Q: What does HISS give for BeCa3O4 (I-42m)?
A: The calculated minimum direct band gap is 6.333 eV.

Task: estimate the r2SCAN+D3(BJ) result for m-HfO2.
Answer: calculated minimum direct band gap 4.680 eV
As measured, it has a smallest direct gap of 5.61 eV (monoclinic, powder, 300 K, diffuse reflectance).

Task: estimate the r2SCAN meta-GGA result for YGaO3 (Pm-3m) (fixed LaGaO3 cell).
Answer: calculated minimum direct band gap 3.862 eV

Q: What does HSE06 hybrid DFT give for Pb2Hg3S4Se (R3m) (fixed Pb2Cd3S4Se cell)?
A: The calculated minimum direct band gap is 0.622 eV.

Q: What does HSE06+D3(BJ) give for Hf2Ti2SSe7 (P3m1) (+2% biaxial strain in the (0001) plane, other dimensions held)?
A: The calculated minimum direct band gap is 0.622 eV, the E_strain is 8.640 meV/atom and the mean biaxial stress (tension positive) is 3.066 GPa.

Q: What does HSE06 hybrid DFT give for ordered CdSe0.25Te0.75 (P3m1)?
A: The calculated minimum direct band gap is 1.202 eV.

Task: estimate the GW (G₀W₀@PBE) result for Al3P2As (I-4m2).
Answer: calculated minimum direct band gap 2.622 eV

Q: What does HSE06 hybrid DFT give for beta-SrGeP2O8 (biaxial ε∥ = +2.4%, (001) plane)?
A: The calculated minimum direct band gap is 6.292 eV and the median optical transition energy is 14.24 eV.

Task: estimate the rev-vdW-DF2 result for Au2HgSiS3Te (Cm) (biaxial ε∥ = +2.25%, (001) plane) (remark: doubtful: the gap is so narrow that the bands may be crossed or inverted).
Answer: calculated minimum direct band gap 0.213 eV

Q: What does HSE06 hybrid DFT give for ordered GeSe0.5Te0.5 (R3m)?
A: The calculated minimum direct band gap is 1.419 eV.

Q: What does r2SCAN+rVV10 give for C12H10N2Te2 (P1) (at 1.5 GPa)?
A: The calculated minimum direct band gap is 1.732 eV.

Q: What does HSE06 hybrid DFT give for BeCN2 (I-4m2) (at 2.5 GPa)?
A: The calculated minimum direct band gap is 5.515 eV.

Q: What does evGW0@PBEsol give for ordered W0.5Mo0.5AsBr (P3m1) (biaxial ε∥ = +1%, (0001) plane)?
A: The calculated minimum direct band gap is 1.319 eV.

Q: What does HSE06+D3(BJ) give for Hf2Pt2S3Se5 (P3m1)?
A: The calculated minimum direct band gap is 1.637 eV.

Q: What does PBEsol+D3(BJ) give for Mg2Si (Fm-3m) (remark: doubtful: the gap is so narrow that the bands may be crossed or inverted)?
A: The calculated minimum direct band gap is 2.084 eV.
Experimentally, Mg2Si (Fm-3m) has a smallest direct gap of 2.17 eV.

Task: estimate the HISS result for MgSnCl6 (R-3).
Answer: calculated minimum direct band gap 4.280 eV